Calculated properties

At the r2SCAN meta-GGA level, Be5CN2 (P63mc) shows a shear modulus of 167 GPa and a Young's modulus of 396 GPa.

According to DFT (PBEsol), NbSiAs (P4/nmm) (-2% biaxial strain in the (001) plane) (remark: doubtful) has a resistivity from phonons at 300 K (in the basal plane) of 26.57 μΩ cm, a resistivity from phonons at 300 K (along c) of 44.64 μΩ cm, an electron-phonon coupling constant λ of 0.153 and an electrons' mean free path at 300 K of 18.37 nm. Measurements on unstrained NbSiAs (P4/nmm) find a resistivity of 410 μΩ cm (300 K).